Simulation summary

cubic Gd$_3$OZn (space group Pm$\bar{3}$m) was studied in r²SCAN, where its electrons per atom (filled shells, Gd 5d) equals 2.2, its band centre from the Fermi level (filled shells, Gd 5d) equals -1.70 eV, its electrons per atom (filled shells, Gd 4f) equals 7.0, its band centre from the Fermi level (filled shells, Gd 4f) equals -5.56 eV, its electrons per atom (filled shells, Zn 3d) equals 9.9 and its band centre from the Fermi level (filled shells, Zn 3d) equals -6.63 eV.
Within HSE06, cubic BLuRu$_3$ (space group Pm$\bar{3}$m) is found to have a bulk modulus of 221 GPa.
Within r²SCAN, NdHF10B2 (space group P2_1/m) is found to have a volume of 12.0 Å³/atom.
NH4FeBr3 (space group P1) was studied in HSE06, where its calculated least direct gap equals 3.83 eV.
orthorhombic BaHfSe$_3$ (space group Cmcm) was studied in HSE06, where its calculated band gap equals 0.94 eV.
When NiPS3 (C2/m) is measured, the Curie-Weiss temperature is -712 K. When NiPS3 (monoclinic, C2/m) is measured, the Néel temperature is 155 K (bulk, approximate). rhombohedral NiPS$_3$ (space group R$\bar{3}$) was studied in r²SCAN, where its Neel temperature equals 113 K, its mean field temperature equals 219 K, its Curie Weiss temperature equals -147 K and its fastest magnon speed equals 41 km/s.
Experimentally, Ti2AlC0.5N0.5 (alloy, MAX phase, hexagonal, P63/mmc) has a Young's modulus of 290 GPa. Experimentally, Ti2AlC0.5N0.5 (alloy, P63/mmc) has a shear modulus of 123 GPa (300 K, resonant ultrasound spectroscopy). Ti4Al2CN (space group P-3m1) was studied in r²SCAN, where its shear modulus equals 123 GPa and its Young's modulus equals 291 GPa.
Electrons in KNaTiO3 (space group C2/c) was studied in r2SCAN with spin–orbit coupling (remark: The electrons are so heavy that they may hop rather than move in bands, which the calculation assumes), where its Seebeck coefficient at 300 K (doping 1e+18 per cm³) equals -712 μV/K, its Seebeck coefficient at 300 K (doping 1e+19 per cm³) equals -514 μV/K, its Seebeck coefficient at 300 K (doping 1e+20 per cm³) equals -318 μV/K and its Seebeck coefficient at 300 K (doping 1e+21 per cm³) equals -137 μV/K.
tetragonal As$_3$MgPt$_4$Sr$_2$ (space group P$\bar{4}$m2) was studied in r²SCAN, where its plasma frequency equals 3.87 eV, its rms Fermi velocity equals 4.87 ×10⁵ m/s, its resistivity times mean free path equals 16.9 ×10⁻¹⁶ Ω m², its lowest plasma frequency equals 3.42 eV, its highest plasma frequency equals 4.07 eV and its resistivity times mean free path along best axis equals 15.0 ×10⁻¹⁶ Ω m².
Within r2SCAN+rVV10, monoclinic AsLa$_6$P$_2$Te$_3$ (space group C2/m) is found to have a resistivity times mean free path along worst axis of 40.3 ×10⁻¹⁶ Ω m².
Within r²SCAN, YRhF6 (space group R-3) is found to have an energy above hull of 67 meV/atom, a cohesive energy of 4.94 eV/atom and a density of 4.33 g/cm³.
Holes in rhombohedral Bi$_6$O$_{12}$Te (space group R$\bar{3}$) was studied in HSE06 with spin–orbit coupling, where its Seebeck coefficient at 600 K (doping 1e+18 per cm³) equals 732 μV/K, its Seebeck coefficient at 600 K (doping 1e+19 per cm³) equals 534 μV/K, its Seebeck coefficient at 600 K (doping 1e+20 per cm³) equals 337 μV/K and its Seebeck coefficient at 600 K (doping 1e+21 per cm³) equals 152 μV/K.